Simulation summary

crystal	symmetry	case	functional	remark	result	experiment
iron diarsenide	Pnnm	-	r²SCAN	-	mean coefficient of linear thermal expansion at 100 K 3.7 ppm/°C; mean coefficient of linear thermal expansion at 200 K 6.8 ppm/°C; mean coefficient of linear thermal expansion at 300 K 7.8 ppm/°C; mean coefficient of linear thermal expansion at 400 K 8.2 ppm/°C; mean coefficient of linear thermal expansion at 500 K 8.4 ppm/°C; mean coefficient of linear thermal expansion at 700 K 8.6 ppm/°C	-
calcium bismuth ruthenium oxide (CaBi2RuO6)	C2	-	r²SCAN	-	V/N 14.0 A^3/atom	-
La2IrPd3As4	P-4m2	-	r²SCAN	-	m(Ir) 0.19 Bohr magnetons	-
SbHCl6	P-1	-	r2SCAN+rVV10	-	minimum H–Cl interatomic distance 1.56 Å; minimum Sb–Cl interatomic distance 2.34 Å	-
SrNiF4	P21/c	-	r2SCAN+U	-	m*_h,b 6.3 m₀	-
substitutional Se on the Ge site at the TiGe2(010)/Ge(001) interface	-	1.24×10¹⁴ per cm²	r²SCAN	the contact is strongly strained; the reference site may not be converged; an idealized interface; this method failed its lab check	segregation energy from bulk Ge -2.68 eV; interfacial segregation energy relative to bulk TiGe2 -0.88 eV; partition energy in TiGe2 relative to Ge -1.81 eV	-
Ac2AgPuO8	P-1	-	HSE	-	calculated E_g 2.29 eV	-
MgGaAl	P-6m2	-	r²SCAN	-	hyperbolic spectral bandwidth Δ(ħω) 0.00 eV; average interband ε₂ between 800 and 2500 nm 59	-
CaNi0.75Fe0.25Si2O6	C2/c	random alloy	HSE	-	calculated E_g 3.52 eV	-
amorphous (PbO)0.588(Bi2O3)0.176(TeO2)0.235	-	-	r2SCAN+rVV10	a learned potential made the glass; this method failed its lab check; its conductivities tend to be low	k_AF (T = 600 K) 0.378 W/mK	-
strontium magnesium germanide (SrMgGe3)	Cmcm	-	r²SCAN	-	V/N 23.5 A^3/atom	-
Ti-Pd-Pt compound Ti6PdPt	Pm-3	-	r²SCAN	-	interband part of Im ε(ω) at a photon energy of 0.5 eV 71; interband part of Im ε(ω) at a photon energy of 0.75 eV 66; interband part of Im ε(ω) at a photon energy of 1 eV 55; interband part of Im ε(ω) at a photon energy of 1.25 eV 51; interband part of Im ε(ω) at a photon energy of 1.5 eV 42; interband part of Im ε(ω) at a photon energy of 2 eV 22	-
ScSbSe2Te	Cm	atomically thin sheet, 1 layer	HSE06+D3	-	cleaving energy 0.26 J m-2	-
Pt-Cu-Au compound Pt2Cu2Au3	P-1	-	r²SCAN	-	Pt 5d PDOS at E_F (states/eV/Pt atom) 0.45; Cu 3d PDOS at E_F (states/eV/Cu atom) 0.11; Au 5d PDOS at E_F (states/eV/Au atom) 0.10	-
NaH(100)/Si(100) interface	-	-	r2SCAN+rVV10	-	work of separation W_sep 0.687 J m-2; d_min (film–substrate) 1.54 Å; interface dipole -1.71 eV	-
Mg-Ir-Pd compound Mg3IrPd2	Cmmm	-	r²SCAN	-	hyperbolic spectral bandwidth Δ(ħω) 0.00 eV; average interband ε₂ between 800 and 2500 nm 32	-
CaAl2O7B2	R-3c	-	r²SCAN	without LO-TO splitting	highest Γ-point phonon frequency 1284 cm^-1	-
LaPtO3	Pbcm	at 600 K	r²SCAN	-	percentage ratio of third-order to harmonic forces under classical thermal sampling 24; percent of heat-carrying phonon scattering due to four-phonon processes 6; percent of lattice heat conduction due to interband phonon tunneling 15	-
palladium gallium arsenide (Pd3GaAs)	Pmc21	-	r²SCAN	-	V/N 17.2 A^3/atom	-
BiLa2AsO6	Cmc21	-	r²SCAN	-	2p orbital population per O atom (occupied states) 4.9; mean energy of the filled oxygen 2p states measured from the valence band edge -2.69 eV	-
lithium platinum antimonide (Li2PtSb)	F-43m	(110) slab, outermost layer Li2PtSb, subsurface Li2PtSb	r²SCAN	-	tensile surface stress τ averaged over in-plane directions 0.3 N/m	-
clinopyroxene zinc metasilicate	-	-	r²SCAN	-	Zn-projected ⟨ω_ph⟩ 179 cm^-1; Si-projected ⟨ω_ph⟩ 590 cm^-1; O-projected ⟨ω_ph⟩ 512 cm^-1	-
scandium indium oxide (ScInO3)	R-3	Cl_O, in the growth that favours it most	r2SCAN with HSE06 band edges	-	defect formation energy E^f for a mid-gap Fermi level 1.45 eV	-
Ru3Os on amorphous HfO2	-	-	r²SCAN	a learned potential made the glass; this method failed a lab check: effective work function on HfO₂	effective workfunction Φ_eff 4.439 eV	-
calcium mercury fluoride (CaHgF6)	R-3	-	r²SCAN	-	m(Hg) 0.60 Bohr magnetons; m(F) 0.23 Bohr magnetons	-
barium zinc fluoride	I4/mcm	-	r²SCAN	-	V/N 16.5 A^3/atom	BaZnF4 (Cmc21): volume 14.79 Å³/atom (10 K, diffraction)
YIn2	I41/amd	-	r²SCAN	-	Fermi-level density of states 0.58 per eV per atom	-
GaN–a-Si0.9Y0.1O1.67N0.19 interface	-	-	r2SCAN with hybrid band edges	a learned potential made the glass; this method failed a lab check: barrier for electrons	conduction band offset (Si0.9Y0.1O1.67N0.19 minus GaN) 3.599 eV	-
Sn2SeTe	-	atomically thin sheet	HSE	-	calculated smallest direct gap 0.738 eV	-
Ti-V-Co compound TiVCo	Cmcm	-	r²SCAN	-	mean atoms-in-molecules (AIM) basin volume for Ti 10.2 Å^3; mean atoms-in-molecules (AIM) basin volume for V 13.0 Å^3; mean atoms-in-molecules (AIM) basin volume for Co 16.7 Å^3	-
orthorhombic antiperovskite Sr3SiO	-	Sr_i migration, ion charge: 2, path: the easiest	r2SCAN+rVV10 on a learned potential's paths	-	diffusion barrier 0.21 eV	-
lanthanum copper telluride (LaCuTe2)	P2/m	-	HSE	-	calculated E_g 0.97 eV	-